DFT results

We ran HSE on LaCo4Al3 (R-3m) (on the lattice of LaPt4Al3) and found that its lowest optical phonon at the zone centre (negative if imaginary) is -32.48 cm⁻¹.

We ran r²SCAN+U on Ba₂AcPuO₆ (No. 14) and found that its calculated band gap is 2.11 eV.

We ran PBEsol ΔSCF, scaled to measurement on Li₃SrAlO₄ (No. 2) and found that its estimated energy of Ce³⁺'s lowest 4f-5d absorption is 2.85 eV.

When Li₂AgSiF₈ (No. 65) is calculated with r²SCAN shifted to the HSE06 gap, the refractive index at long wavelengths is 1.58, the electronic permittivity is 2.49, the refractive index at 589 nm is 1.66, the birefringence at long wavelengths is 0.345, the birefringence at 589 nm is 0.527 and the onset of direct absorption at 1 per μm is 3.08 eV.